Pb4ZnS3Se2 (R3m) by HSE06 → atomic volume 26.0 Å³/atom
In2Ga3P3As2 (R3m), biaxial ε_∥ = +1.5%, (11-20) plane by PBEsol → atomic volume 23.7 Å³/atom
ordered Sr3Sb0.5P1.5 (P2_1/m) by r2SCAN+rVV10 → atomic volume 34.0 Å³/atom
Zr3FeCu (Fmmm) by PET-OMat-S (machine-learned potential) → atomic volume 18.7 Å³/atom
Cr3BS6 (R-3) by r2SCAN+rVV10 → atomic volume 16.9 Å³/atom
C2H5PO2 (P1), external pressure of 4 GPa by optPBE-vdW → atomic volume 8.3 Å³/atom
BiCu3O2(SeO3)2Cl (Pmmn) by BLYP → atomic volume 16.3 Å³/atom [lab value: volume 14.73 Å³/atom (diffraction)]
massicot (PbO), biaxial ε_∥ = +1%, (100) plane by optB86b-vdW → atomic volume 19.6 Å³/atom [lab value: unstrained PbO (Pbcm): volume 19.22 Å³/atom (diffraction)]
Mn4Al3Si5 (C2) by r2SCAN → atomic volume 11.9 Å³/atom
hexagonal-diamond Ge by SevenNet-l3i5 (machine-learned potential) → atomic volume 23.9 Å³/atom [lab value: Ge (Fd-3m): volume 22.64 Å³/atom (298 K, diffraction)]
Fe2AgAl3 (P4/mmm) by HSE06 → atomic volume 13.2 Å³/atom
La2Cu (I4/mmm) by r2SCAN → atomic volume 29.0 Å³/atom
C2H4N2O2 (P21/c) by r2SCAN+D3(BJ) → atomic volume 8.7 Å³/atom [lab value: volume 9.30 Å³/atom (diffraction)]
YCuGe (P63mc) by MACE-MPA-0 (machine-learned potential) → atomic volume 19.2 Å³/atom
LiPuF6 (R-3) by r2SCAN+U → atomic volume 13.8 Å³/atom
Pt2PdNi3 (P2/m) by PBEsol → atomic volume 12.8 Å³/atom
MgNi2Al (Fm-3m) by r2SCAN → atomic volume 12.5 Å³/atom
Sr4CrFeO6 (C2/m), uniaxial strain ε = -1.6% along [001] by MACE-MPA-0 (machine-learned potential) → atomic volume 15.5 Å³/atom
Pb2V5O12 (P2/c) by r2SCAN+U → atomic volume 13.3 Å³/atom [lab value: volume 13.11 Å³/atom (diffraction)]
Sr2BiF8 (Immm) by r2SCAN → atomic volume 13.9 Å³/atom
MnPt6Zn5 (Cmmm) by r2SCAN → atomic volume 14.3 Å³/atom
TiAlSe (P4/nmm) by optPBE-vdW → atomic volume 17.9 Å³/atom
MgZnCo4S8 (F-43m), biaxial ε_∥ = -1%, (111) plane by PBEsol → atomic volume 15.6 Å³/atom
Pd6Au5In (Immm) by r2SCAN → atomic volume 16.4 Å³/atom